Computed values

When PmCuOSe [P4/nmm] is calculated with PBEsol, harmonic, the vibrational entropy at 298 K by PBEsol is 134.0 J/(mol K), the lowest phonon among the waves that double the cell (negative if imaginary) by PBEsol is 28 cm⁻¹, the highest phonon at Γ without the LO shift by PBEsol is 501 cm⁻¹, the mean phonon frequency by PBEsol is 199 cm⁻¹, the zero-point energy by PBEsol is 37.0 meV per atom and the ratio of the lowest phonon gap's upper edge to its lower by PBEsol (1 if there is no gap) is 1.66.
When PrAg2In [Fm-3m] is calculated with PBEsol, harmonic, the vibrational entropy at 298 K by PBEsol is 191.2 J/(mol K), the lowest phonon among the waves that double the cell (negative if imaginary) by PBEsol is 11 cm⁻¹, the highest phonon at Γ without the LO shift by PBEsol is 141 cm⁻¹, the mean phonon frequency by PBEsol is 92 cm⁻¹, the zero-point energy by PBEsol is 17.2 meV per atom and the ratio of the lowest phonon gap's upper edge to its lower (1 if there is no gap) by PBEsol is 1.12.
We ran PBEsol, harmonic on zinc-blende HgTe and found that its vibrational entropy at 298 K by PBEsol is 106.8 J/(mol K), its lowest phonon among the waves that double the cell (negative if imaginary) by PBEsol is 19 cm⁻¹, its highest phonon at Γ without the LO shift by PBEsol is 109 cm⁻¹, its mean phonon frequency by PBEsol is 84 cm⁻¹, its zero-point energy by PBEsol is 15.7 meV per atom and its ratio of the lowest phonon gap's upper edge to its lower (1 if there is no gap) by PBEsol is 1.21. When it is measured, the standard entropy is 25.5 cal/(mol K) (298 K). When HgTe (zinc blende, F-43m) is measured, the highest zone-centre phonon is 116 cm⁻¹ (film, 1.5 K, resonant Raman scattering).
When TbAgS2 [P-421m] is calculated with PBEsol, harmonic, the vibrational entropy at 298 K by PBEsol is 147.2 J/(mol K), the lowest phonon among the waves that double the cell (negative if imaginary) by PBEsol is 37 cm⁻¹, the highest phonon at Γ without the LO shift by PBEsol is 329 cm⁻¹, the mean phonon frequency by PBEsol is 161 cm⁻¹, the zero-point energy by PBEsol is 29.9 meV per atom and the ratio of the lowest phonon gap's upper edge to its lower (1 if there is no gap) by PBEsol is 1.13.